Computed values

Q: What does MACE-MPA-0 (machine-learned potential) give for Ni7Au (Fm-3m, no. 225) (remark: without LO-TO splitting)?
A: The highest optical phonon frequency at Γ is 278 cm-1.

Q: What does r2SCAN meta-GGA give for CaPtF5 (C2/c, no. 15) (remark: without LO-TO splitting)?
A: The highest optical phonon frequency at Γ is 607 cm-1.

Q: What does rVV10 give for PbHgS2 (Amm2) (on the lattice of PbSnS2) (remark: without LO-TO splitting)?
A: The highest optical phonon frequency at Γ is 197 cm-1.

Q: What does r2SCAN meta-GGA give for chalcopyrite CdGeAs2 (under uniaxial strain of -3% in the [110] direction) (remark: without LO-TO splitting)?
A: The highest optical phonon frequency at Γ is 267 cm-1.
When unstrained CdGeAs2 (I-42d) is measured, the highest zone-centre phonon is 273.7 cm⁻¹ (room-temperature micro-Raman).

Task: estimate the GFN1-xTB (tight binding) result for hcp Ru (P63/mmc) (-1% uniaxial strain along [1-100]) (remark: without LO-TO splitting).
Answer: highest optical phonon frequency at Γ 195 cm-1

Task: estimate the PBEsol+U result for Ba2Cu2CrF12 (P-1, no. 2) (remark: without LO-TO splitting).
Answer: highest optical phonon frequency at Γ 621 cm-1

Q: What does HSE06 hybrid DFT give for WPd3 (Pm-3n, no. 223) (remark: without LO-TO splitting)?
A: The highest optical phonon frequency at Γ is 363 cm-1.

Task: estimate the MACE-MPA-0+D3(BJ) (machine-learned potential) result for C2BiO3 (C2/m, no. 12) ((100) in-plane biaxial strain of -1.6%) (remark: without LO-TO splitting).
Answer: highest optical phonon frequency at Γ 1757 cm-1

Q: What does r2SCAN meta-GGA give for Cu5Pb (R32, no. 155) (remark: without LO-TO splitting)?
A: The highest optical phonon frequency at Γ is 208 cm-1.

Task: estimate the r2SCAN meta-GGA result for Cu2HgGeS2Te2 (Fmm2) (+1.6% biaxial strain in the (010) plane, other dimensions held) (remark: without LO-TO splitting).
Answer: highest optical phonon frequency at Γ 299 cm-1

Task: estimate the PBE0 result for Li3NiCoMnO6 (C2, no. 5) (remark: without LO-TO splitting).
Answer: highest optical phonon frequency at Γ 634 cm-1

Q: What does r2SCAN meta-GGA give for KZn2(BO3)Br2 (R32) (remark: without LO-TO splitting)?
A: The highest optical phonon frequency at Γ is 1262 cm-1.

Task: estimate the DFT-LDA result for ordered In0.5Al0.5Sb0.5As0.5 (Pmm2, no. 25) (remark: without LO-TO splitting).
Answer: highest optical phonon frequency at Γ 333 cm-1

Q: What does r2SCAN+U give for V4O9 (C2/m, no. 12) (remark: without LO-TO splitting)?
A: The highest optical phonon frequency at Γ is 1062 cm-1.

Q: What does HSE06 hybrid DFT give for TaPd2 (I4/mmm, no. 139) (remark: without LO-TO splitting)?
A: The highest optical phonon frequency at Γ is 224 cm-1.

Task: estimate the r2SCAN meta-GGA result for Al2Te3 (Cc, no. 9) (at p = 0.5 GPa) (remark: without LO-TO splitting).
Answer: highest optical phonon frequency at Γ 361 cm-1

Task: estimate the r2SCAN meta-GGA result for MgGe2O5 (C2/c, no. 15) (remark: has imaginary modes; without LO-TO splitting).
Answer: highest optical phonon frequency at Γ 895 cm-1

Task: estimate the r2SCAN meta-GGA result for TeO2 (P-1) (remark: without LO-TO splitting).
Answer: highest optical phonon frequency at Γ 737 cm-1
When TeO2 (P43212) is measured, the highest zone-centre phonon is 786 cm⁻¹ (single crystal, 85 K, Raman scattering).

Q: What does r2SCAN meta-GGA give for spinel ZnSc2S4 (remark: without LO-TO splitting)?
A: The highest optical phonon frequency at Γ is 379 cm-1.

Task: estimate the r2SCAN meta-GGA result for PbZrO3 (P21/c, no. 14) (remark: without LO-TO splitting).
Answer: highest optical phonon frequency at Γ 703 cm-1

Task: estimate the r2SCAN meta-GGA result for La4Ti3O12 (R-3, no. 148) (remark: without LO-TO splitting).
Answer: highest optical phonon frequency at Γ 756 cm-1

Task: estimate the HSE06 hybrid DFT result for Cs3SeO4H (P-43m) (remark: without LO-TO splitting).
Answer: highest optical phonon frequency at Γ 870 cm-1

Q: What does PET-OMAD-S (machine-learned potential) give for C15b Laves phase MgCu4Sn ((001) in-plane biaxial strain of -2%) (remark: without LO-TO splitting)?
A: The highest optical phonon frequency at Γ is 325 cm-1.

Q: What does PET-OMat-S (machine-learned potential) give for RuCo5 (P-62m, no. 189) (remark: without LO-TO splitting)?
A: The highest optical phonon frequency at Γ is 263 cm-1.